FeTe (P4/nmm, Z = 2, powder XRD) by measurement -> cell volume V 92.1 Å³
NaAg2 (MgCu2 type, Fd-3m, Z = 8) by measurement -> cell volume V 494.9 Å³
H5C4N3O2 (Fdd2, 224 atoms per cell, 120 K, diffraction) by measurement -> cell volume V 2075 Å³
C16H15NOS (P1, Z = 1, 90 K, diffraction) by measurement -> cell volume V 321.9 Å³